Computed values

PBEsol run on potassium triniobate (#63), compare: mixture finished: GGA-PBEsol atomic volume = 15.02 Å3/atom, formation energy calculated with the PBEsol functional = -2.670 eV atom⁻¹ [experiment: volume = 14.91 Å³/atom (diffraction)]